| formula | space group | case | theory | result | expt. |
|---|---|---|---|---|---|
| B20 NiSi | P213 | - | r2SCAN | lowest Γ-point phonon frequency excluding acoustic modes (imaginary reported as negative) 121.4 cm⁻¹; α_V/3 (300 K) 12.39 ×10⁻⁶ K⁻¹; mode-averaged Grüneisen parameter at T = 300 K 2.254; heat capacity at 300 K under constant pressure 45.88 J/(mol K); entropy at 298.15 K 51.18 J/(mol K) | NiSi (Pnma): linear thermal expansion coefficient 12 10⁻⁶/K (approximate average for polycrystalline thin film), heat capacity 45.63 J/(mol K) (293 K), standard entropy 44.4 J/(mol K) (298 K) |
| tetragonal ordered Mg0.2Cd0.8S | I-4m2, no. 119 | - | r2SCAN | lowest Γ-point phonon frequency excluding acoustic modes (imaginary reported as negative) 43.02 cm⁻¹; α_V/3 (300 K) 3.581 ×10⁻⁶ K⁻¹; mode-averaged Grüneisen parameter at T = 300 K 0.428; heat capacity at 300 K under constant pressure 45.86 J/(mol K); entropy at 298.15 K 69.46 J/(mol K) | - |
| monoclinic HgCdMgSe3 | Cm, no. 8 | - | r2SCAN | lowest Γ-point phonon frequency excluding acoustic modes (imaginary reported as negative) 29.18 cm⁻¹; α_V/3 (300 K) 3.572 ×10⁻⁶ K⁻¹; mode-averaged Grüneisen parameter at T = 300 K 0.387; heat capacity at 300 K under constant pressure 142.80 J/(mol K); entropy at 298.15 K 253.50 J/(mol K) | - |
| cubic Rh2MgSi | Fm-3m, no. 225 | - | PBEsol | lowest Γ-point phonon frequency excluding acoustic modes (imaginary reported as negative) 191.5 cm⁻¹; α_V/3 (300 K) 10.38 ×10⁻⁶ K⁻¹; mode-averaged Grüneisen parameter at T = 300 K 2.199; heat capacity at 300 K under constant pressure 91.88 J/(mol K); entropy at 298.15 K 105.68 J/(mol K) | - |
| orthorhombic PbSi3 | Fmm2, no. 42 | - | PBEsol | lowest Γ-point phonon frequency excluding acoustic modes (imaginary reported as negative) 72.12 cm⁻¹; α_V/3 (300 K) 2.784 ×10⁻⁶ K⁻¹; mode-averaged Grüneisen parameter at T = 300 K 0.357; heat capacity at 300 K under constant pressure 87.28 J/(mol K); entropy at 298.15 K 120.96 J/(mol K) | - |
| cubic SnGaCo | F-43m, no. 216 | - | PBEsol | lowest Γ-point phonon frequency excluding acoustic modes (imaginary reported as negative) 158.8 cm⁻¹; α_V/3 (300 K) 13.00 ×10⁻⁶ K⁻¹; mode-averaged Grüneisen parameter at T = 300 K 1.960; heat capacity at 300 K under constant pressure 74.40 J/(mol K); entropy at 298.15 K 108.27 J/(mol K) | - |
| hexagonal AlAgTi | P6_3/mmc, no. 194 | - | PBEsol | lowest Γ-point phonon frequency excluding acoustic modes (imaginary reported as negative) 84.28 cm⁻¹; α_V/3 (300 K) 12.05 ×10⁻⁶ K⁻¹; mode-averaged Grüneisen parameter at T = 300 K 1.792; heat capacity at 300 K under constant pressure 72.54 J/(mol K); entropy at 298.15 K 96.33 J/(mol K) | - |
| D022 NbAl3 | I4/mmm | - | r2SCAN | lowest Γ-point phonon frequency excluding acoustic modes (imaginary reported as negative) 175.0 cm⁻¹; α_V/3 (300 K) 8.300 ×10⁻⁶ K⁻¹; α_⊥c(300 K) 7.737 ×10⁻⁶ K⁻¹; linear thermal expansion coefficient parallel to the c axis at 300 K 9.425 ×10⁻⁶ K⁻¹; mode-averaged Grüneisen parameter at T = 300 K 1.487; heat capacity at 300 K under constant pressure 87.84 J/(mol K) | - |
| rhombohedral NiPtSi4 | R-3m, no. 166 | - | PET-OMAD-S (machine-learned potential) | lowest Γ-point phonon frequency excluding acoustic modes (imaginary reported as negative) 75.27 cm⁻¹; α_V/3 (300 K) 11.33 ×10⁻⁶ K⁻¹; mode-averaged Grüneisen parameter at T = 300 K 2.000; heat capacity at 300 K under constant pressure 134.40 J/(mol K); entropy at 298.15 K 155.70 J/(mol K) | - |
| triclinic AlPSSe3 | P1, no. 1 | - | PBEsol | lowest Γ-point phonon frequency excluding acoustic modes (imaginary reported as negative) 57.11 cm⁻¹; direction-averaged optical dielectric constant 6.813; α_V/3 (300 K) 13.27 ×10⁻⁶ K⁻¹; mode-averaged Grüneisen parameter at T = 300 K 0.562; heat capacity at 300 K under constant pressure 133.62 J/(mol K); entropy at 298.15 K 193.32 J/(mol K) | - |
| monoclinic ordered InP0.5Sb0.5 | C2/m, no. 12 | - | PET-OMAD-S (machine-learned potential) | lowest Γ-point phonon frequency excluding acoustic modes (imaginary reported as negative) 72.06 cm⁻¹; α_V/3 (300 K) 20.28 ×10⁻⁶ K⁻¹; mode-averaged Grüneisen parameter at T = 300 K 2.189; heat capacity at 300 K under constant pressure 50.34 J/(mol K); entropy at 298.15 K 88.76 J/(mol K) | - |
| monoclinic Ga4N3P | Cm, no. 8 | - | PBEsol | lowest Γ-point phonon frequency excluding acoustic modes (imaginary reported as negative) 90.46 cm⁻¹; α_V/3 (300 K) 4.813 ×10⁻⁶ K⁻¹; mode-averaged Grüneisen parameter at T = 300 K 0.845; heat capacity at 300 K under constant pressure 155.92 J/(mol K); entropy at 298.15 K 159.60 J/(mol K) | - |
| hexagonal CaO | P6_3/mmc, no. 194 | - | PBEsol | lowest Γ-point phonon frequency excluding acoustic modes (imaginary reported as negative) 200.5 cm⁻¹; α_V/3 (300 K) 9.352 ×10⁻⁶ K⁻¹; α_⊥c(300 K) 7.767 ×10⁻⁶ K⁻¹; linear thermal expansion coefficient parallel to the c axis at 300 K 12.52 ×10⁻⁶ K⁻¹; mode-averaged Grüneisen parameter at T = 300 K 1.219; heat capacity at 300 K under constant pressure 42.08 J/(mol K) | CaO (Fm-3m): linear thermal expansion coefficient 13.1 10⁻⁶/K (ceramic, mean up to the upper temperature), linear thermal expansion coefficient 13 10⁻⁶/K (mean value up to 1200 C), Grüneisen parameter 1.35 (300 K), heat capacity 42 J/(mol K) (single crystal, 298 K); CaO (NaCl type, Fm-3m): linear thermal expansion coefficient 12.9 10⁻⁶/K |
| trigonal Mg2CaPAs | P3m1, no. 156 | - | r2SCAN | lowest Γ-point phonon frequency excluding acoustic modes (imaginary reported as negative) 138.2 cm⁻¹; α_V/3 (300 K) 12.31 ×10⁻⁶ K⁻¹; α_⊥c(300 K) 10.53 ×10⁻⁶ K⁻¹; linear thermal expansion coefficient parallel to the c axis at 300 K 15.88 ×10⁻⁶ K⁻¹; mode-averaged Grüneisen parameter at T = 300 K 1.278; heat capacity at 300 K under constant pressure 115.05 J/(mol K) | - |
| hexagonal Pt | P6_3/mmc, no. 194 | - | PBEsol | lowest Γ-point phonon frequency excluding acoustic modes (imaginary reported as negative) 25.01 cm⁻¹; α_V/3 (300 K) 8.814 ×10⁻⁶ K⁻¹; mode-averaged Grüneisen parameter at T = 300 K 2.717; heat capacity at 300 K under constant pressure 25.93 J/(mol K); entropy at 298.15 K 42.06 J/(mol K) | Pt (fcc, Fm-3m): Grüneisen parameter 2.54, heat capacity 25.9 J/(mol K) (293 K), standard entropy 10 cal/(mol K); Pt (phase not stated): linear thermal expansion coefficient 8.9 10⁻⁶/K (mean up to 100 C) |
| monoclinic Be2MgS3 | Cc, no. 9 | - | PET-OMAD-S (machine-learned potential) | lowest Γ-point phonon frequency excluding acoustic modes (imaginary reported as negative) 113.9 cm⁻¹; α_V/3 (300 K) 5.817 ×10⁻⁶ K⁻¹; mode-averaged Grüneisen parameter at T = 300 K 0.689; heat capacity at 300 K under constant pressure 118.32 J/(mol K); entropy at 298.15 K 113.22 J/(mol K) | - |
| pyrite-type SiO2 | - | - | PBEsol | lowest Γ-point phonon frequency excluding acoustic modes (imaginary reported as negative) 321.5 cm⁻¹; α_V/3 (300 K) 4.772 ×10⁻⁶ K⁻¹; mode-averaged Grüneisen parameter at T = 300 K 1.453; heat capacity at 300 K under constant pressure 43.68 J/(mol K); entropy at 298.15 K 25.566 J/(mol K) | SiO2 (alpha quartz, P3121): standard entropy 41.84 J/(mol K); SiO2 (amorphous): linear thermal expansion coefficient 0.5 10⁻⁶/K (300 K); SiO2 (quartz α): heat capacity 44.43 J/(mol K); SiO2 (quartz, P3121): Grüneisen parameter 0.667 (thermal Grüneisen parameter) |
| orthorhombic ordered In0.5Ga0.5Se | Pmn2_1, no. 31 | - | PBEsol | lowest Γ-point phonon frequency excluding acoustic modes (imaginary reported as negative) 43.83 cm⁻¹; α_V/3 (300 K) 4.943 ×10⁻⁶ K⁻¹; mode-averaged Grüneisen parameter at T = 300 K 0.230; heat capacity at 300 K under constant pressure 47.90 J/(mol K); entropy at 298.15 K 79.30 J/(mol K) | - |
| Ca3STe2 | P-3m1 | - | PBEsol | lowest Γ-point phonon frequency excluding acoustic modes (imaginary reported as negative) 76.06 cm⁻¹; α_V/3 (300 K) 15.53 ×10⁻⁶ K⁻¹; α_⊥c(300 K) 16.45 ×10⁻⁶ K⁻¹; linear thermal expansion coefficient parallel to the c axis at 300 K 13.68 ×10⁻⁶ K⁻¹; mode-averaged Grüneisen parameter at T = 300 K 1.516; heat capacity at 300 K under constant pressure 146.10 J/(mol K) | - |
| orthorhombic AlCuSTe | I2_12_12_1, no. 24 | - | PET-OMAD-S (machine-learned potential) | lowest Γ-point phonon frequency excluding acoustic modes (imaginary reported as negative) 46.72 cm⁻¹; α_V/3 (300 K) 7.229 ×10⁻⁶ K⁻¹; mode-averaged Grüneisen parameter at T = 300 K 0.861; heat capacity at 300 K under constant pressure 91.44 J/(mol K); entropy at 298.15 K 132.32 J/(mol K) | - |
| cotunnite-type PbBr2 | - | - | PET-OMAD-S (machine-learned potential) | lowest Γ-point phonon frequency excluding acoustic modes (imaginary reported as negative) 14.51 cm⁻¹; α_V/3 (300 K) 31.91 ×10⁻⁶ K⁻¹; mode-averaged Grüneisen parameter at T = 300 K 1.344; heat capacity at 300 K under constant pressure 76.68 J/(mol K); entropy at 298.15 K 159.78 J/(mol K) | heat capacity 79.6 J/(mol K) (298 K), standard entropy 161.5 J/(mol K) (orthorhombic, 298 K) |
| hexagonal PbTe | P6_3/mmc, no. 194 | - | PBEsol | lowest Γ-point phonon frequency excluding acoustic modes (imaginary reported as negative) 34.94 cm⁻¹; α_V/3 (300 K) 17.39 ×10⁻⁶ K⁻¹; α_⊥c(300 K) 19.43 ×10⁻⁶ K⁻¹; linear thermal expansion coefficient parallel to the c axis at 300 K 13.33 ×10⁻⁶ K⁻¹; mode-averaged Grüneisen parameter at T = 300 K 1.836; heat capacity at 300 K under constant pressure 50.82 J/(mol K) | PbTe (Fm-3m): linear thermal expansion coefficient 19.8 10⁻⁶/K (300 K), heat capacity 50.5 J/(mol K) (298 K); PbTe (cubic, Fm-3m): linear thermal expansion coefficient 19.8 10⁻⁶/K (300 K); PbTe (rock-salt, Fm-3m): linear thermal expansion coefficient 20 10⁻⁶/K (300 K); PbTe (rocksalt, Fm-3m): Grüneisen parameter 2.03 (X-ray diffraction) |
| orthorhombic Co2MoTa | Cmmm, no. 65 | - | PBEsol | lowest Γ-point phonon frequency excluding acoustic modes (imaginary reported as negative) 65.09 cm⁻¹; α_V/3 (300 K) 8.120 ×10⁻⁶ K⁻¹; mode-averaged Grüneisen parameter at T = 300 K 2.079; heat capacity at 300 K under constant pressure 97.80 J/(mol K); entropy at 298.15 K 130.16 J/(mol K) | - |
| tetragonal NiTiSi2 | P4/nmm, no. 129 | - | PET-OMAD-S (machine-learned potential) | lowest Γ-point phonon frequency excluding acoustic modes (imaginary reported as negative) 150.1 cm⁻¹; α_V/3 (300 K) 9.304 ×10⁻⁶ K⁻¹; mode-averaged Grüneisen parameter at T = 300 K 1.386; heat capacity at 300 K under constant pressure 88.08 J/(mol K); entropy at 298.15 K 90.64 J/(mol K) | - |
| orthorhombic AsNO | I2_12_12_1, no. 24 | - | PBEsol | lowest Γ-point phonon frequency excluding acoustic modes (imaginary reported as negative) 175.6 cm⁻¹; α_V/3 (300 K) 6.016 ×10⁻⁶ K⁻¹; mode-averaged Grüneisen parameter at T = 300 K 0.361; heat capacity at 300 K under constant pressure 52.38 J/(mol K); entropy at 298.15 K 54.66 J/(mol K) | - |
| rhombohedral CsBr | R3m, no. 160 | - | PBEsol | lowest Γ-point phonon frequency excluding acoustic modes (imaginary reported as negative) 44.56 cm⁻¹; α_V/3 (300 K) 38.49 ×10⁻⁶ K⁻¹; α_⊥c(300 K) 38.06 ×10⁻⁶ K⁻¹; linear thermal expansion coefficient parallel to the c axis at 300 K 39.36 ×10⁻⁶ K⁻¹; mode-averaged Grüneisen parameter at T = 300 K 1.589; heat capacity at 300 K under constant pressure 52.26 J/(mol K) | CsBr (CsCl structure, Pm-3m): Grüneisen parameter 1.93 (298 K, thermal expansion data); CsBr (Pm-3m): linear thermal expansion coefficient 47.4 10⁻⁶/K (293 K), heat capacity 51.8 J/(mol K) (298 K); CsBr (cubic, Pm-3m): linear thermal expansion coefficient 47 10⁻⁶/K (273 K), linear thermal expansion coefficient 48 10⁻⁶/K (single crystal) |
| tetragonal InPd2Au | P4/mmm, no. 123 | - | PBEsol | lowest Γ-point phonon frequency excluding acoustic modes (imaginary reported as negative) 100.7 cm⁻¹; α_V/3 (300 K) 12.55 ×10⁻⁶ K⁻¹; mode-averaged Grüneisen parameter at T = 300 K 2.545; heat capacity at 300 K under constant pressure 100.00 J/(mol K); entropy at 298.15 K 160.64 J/(mol K) | - |
| TiCuAl2 | P4mm | - | r2SCAN | lowest Γ-point phonon frequency excluding acoustic modes (imaginary reported as negative) 159.8 cm⁻¹; α_V/3 (300 K) 12.52 ×10⁻⁶ K⁻¹; mode-averaged Grüneisen parameter at T = 300 K 1.746; heat capacity at 300 K under constant pressure 93.56 J/(mol K); entropy at 298.15 K 111.92 J/(mol K) | - |
| C15 ZrCr2 | Fd-3m | - | PET-OMAD-S (machine-learned potential) | lowest Γ-point phonon frequency excluding acoustic modes (imaginary reported as negative) 185.3 cm⁻¹; α_V/3 (300 K) 8.480 ×10⁻⁶ K⁻¹; mode-averaged Grüneisen parameter at T = 300 K 1.614; heat capacity at 300 K under constant pressure 70.20 J/(mol K); entropy at 298.15 K 87.69 J/(mol K) | linear thermal expansion coefficient 10.3 10⁻⁶/K (298 to 1073 K, high-temperature X-ray diffraction); Zr0.3333Cr0.6667 (alloy, P63/mmc): standard entropy 28.46 J/(mol K) (298 K, relaxation calorimetry from 1.8 K) |
| orthorhombic BAl3P3As | Pmm2, no. 25 | - | r2SCAN | lowest Γ-point phonon frequency excluding acoustic modes (imaginary reported as negative) 96.08 cm⁻¹; α_V/3 (300 K) 4.023 ×10⁻⁶ K⁻¹; mode-averaged Grüneisen parameter at T = 300 K 0.654; heat capacity at 300 K under constant pressure 161.28 J/(mol K); entropy at 298.15 K 160.24 J/(mol K) | - |
| L12 NbZn3 | Pm-3m | - | PBEsol | lowest Γ-point phonon frequency excluding acoustic modes (imaginary reported as negative) 149.2 cm⁻¹; α_V/3 (300 K) 10.42 ×10⁻⁶ K⁻¹; mode-averaged Grüneisen parameter at T = 300 K 1.646; heat capacity at 300 K under constant pressure 96.60 J/(mol K); entropy at 298.15 K 129.20 J/(mol K) | - |
| orthorhombic PbCl2 | - | pressure: 8 GPa | PBEsol | lowest Γ-point phonon frequency excluding acoustic modes (imaginary reported as negative) 36.03 cm⁻¹; α_V/3 (300 K) 13.74 ×10⁻⁶ K⁻¹; mode-averaged Grüneisen parameter at T = 300 K 1.661; heat capacity at 300 K under constant pressure 72.75 J/(mol K); entropy at 298.15 K 115.59 J/(mol K) | PbCl2 (Pnma) at ambient pressure: linear thermal expansion coefficient 31 10⁻⁶/K (293 to 393 K), heat capacity 18.35 cal/(mol K) (298 K); PbCl2 (orthorhombic, Pnma) at ambient pressure: standard entropy 136 J/(mol K) |